magnesium hafnium zirconium nitride MgHfZr2N4 (P4/mmm) by r2SCAN meta-GGA => volume 11.6 Å³ per atom
intermetallic FeCoSn4 (I422) by r2SCAN meta-GGA => volume 19.0 Å³ per atom
ordered Zr0.75Ti0.25Fe2 (R3m) by r2SCAN meta-GGA => volume 14.5 Å³ per atom
TiSi2-type RuAl2, -1% biaxial strain in the (100) plane by r2SCAN meta-GGA => volume 13.5 Å³ per atom
barium palladium hydride Ba2PdH4 (I4/mmm) by PET-MAD-S 1.6 (machine-learned potential) => volume 17.6 Å³ per atom
intermetallic Zr2NiRu (Pmc2_1) by DFT (PBEsol) => volume 16.8 Å³ per atom
ordered SrRu2GeAs0.5P0.5 (Amm2) by PET-OMAD-S (machine-learned potential) => volume 18.3 Å³ per atom
ScHf3C2Te2 (P3m1) by vdW-DF-cx => volume 17.5 Å³ per atom
intermetallic Ru2Co (P-3m1) by DFT-LDA => volume 12.2 Å³ per atom
intermetallic SrLaCu4 (Pmmm) by r2SCAN meta-GGA => volume 21.3 Å³ per atom
neodymium indium nitride Nd3InN (Pm-3m) by r2SCAN meta-GGA => volume 26.0 Å³ per atom [measured: volume = 24.70 Å³/atom (diffraction)]
TaAgPtPd (I-4m2) by HSE06 hybrid DFT => volume 15.8 Å³ per atom
ZrGeO4 (zirconium orthogermanate) (I4_1/a) by rev-vdW-DF2 => volume 10.6 Å³ per atom [measured: volume = 10.41 Å³/atom (diffraction)]
AlAsO4 (I-4) by r2SCAN meta-GGA => volume 16.3 Å³ per atom [measured: AlAsO4 (P3121): volume = 13.63 Å³/atom (293 K, diffraction)]
Ga2Se2S3 (Cm) by DFT (PBEsol) => volume 21.8 Å³ per atom
HoTeI (Pmmn) by r2SCAN+D4 => volume 38.2 Å³ per atom